[VASP (PBEsol)] 4H-SiC:Al ([Al] = 10^20.2 cm⁻³, growth temperature 2200 °C, anion share 1): log₁₀(p/cm⁻³) = 19.77, solid solubility as log10(atoms/cm³) = 20.70, dopant supersaturation = -0.512 eV
[PBE] CaY2As2Br2 (R-3m): formation energy = -1.64 eV atom⁻¹
[r2SCAN] LiNiO2 (I41/amd): density = 4.99 g cm⁻³, energy above the convex hull of competing phases = 33 meV per atom, atomization energy per atom = 4.50 eV atom⁻¹, density of states at the Fermi level = 0.15 per eV per atom; vs expt.: LiNiO2 (R-3m): density 4.8 g/cm³
[r2SCAN] Tl2Te3 (Pnma): density = 7.22 g cm⁻³, energy above the convex hull of competing phases = 33 meV per atom, atomization energy per atom = 2.40 eV atom⁻¹; vs expt.: Tl2Te3 (monoclinic, Cc): density 7.988 g/cm³ (X-ray density, X-ray diffraction)
[PBEsol] NbTi3N4 (P4/mmm): bulk modulus B = 309 GPa
[r²SCAN+rVV10] Mg(O2)2 (Pna21): formation energy = -0.93 eV atom⁻¹
[PBE] Nb5Te4 (I4/m), H_i^{0}, 27 atoms/cell: average DOS within approximately ±0.4 eV of the Fermi level = 0.600 states/eV per atom
[r²SCAN+rVV10] Ba2As3P4Br (P21/m), temperature: 300: largest eigenvalue of κ_lat (r2SCAN, phonon BTE, T = 300 K) = 0.65 W/(m·K), r2SCAN BTE phonon thermal conductivity κ_ph in the direction of poorest heat conduction at 300 K = 0.43 W/(m·K), highest-to-lowest directional ratio of lattice thermal conductivity κ_l at 300 K obtained by solving the BTE with r2SCAN force constants = 1.52, directionally averaged lattice thermal conductivity κ_l at 300 K for a monoisotopic composition (Peierls–Boltzmann equation, r2SCAN) = 0.52 W/(m·K), mean phonon Γ/ω (r2SCAN+vdW, 300 K) = 4.6 %, off-diagonal share of the phonon thermal conductivity at 300 K (r2SCAN including dispersion interactions) = 26 %
[r2SCAN] ReSi2 (I4/mmm): V/N = 13.1 Å³/atom; vs expt.: volume 12.58 Å³/atom (diffraction)
[PBE0] HgZnTe2 (P63mc) (remark: doubtful: differences from other cells or methods may come from unequal k-meshes, smearings or other settings): theoretical energy gap = 1.33 eV
[HSE06] CaMgTi2O6 (P21/m): theoretical E_g^dir = 3.82 eV
[evGW0 from PBE] K2SiH2F4 (Imm2): evGW0 direct band gap = 10.33 eV
[r2SCAN] V2O3 (C2/m): magnetic moment = 0.00 μB per atom
[r²SCAN, from the optical spectrum] LiGaAl (I4mm): intraband plasma energy ħω_p = 7.63 eV
[HSE06] Li4H3F (P3m1): formation energy = -1.07 eV atom⁻¹
[WC] α-quartz GeO2 (P3121), (0001) surface, 7.5 Å film: theoretical minimum direct band gap = 2.569 eV; vs expt.: bulk GeO2 (hexagonal, quartz type, P3121): band gap 6.6 eV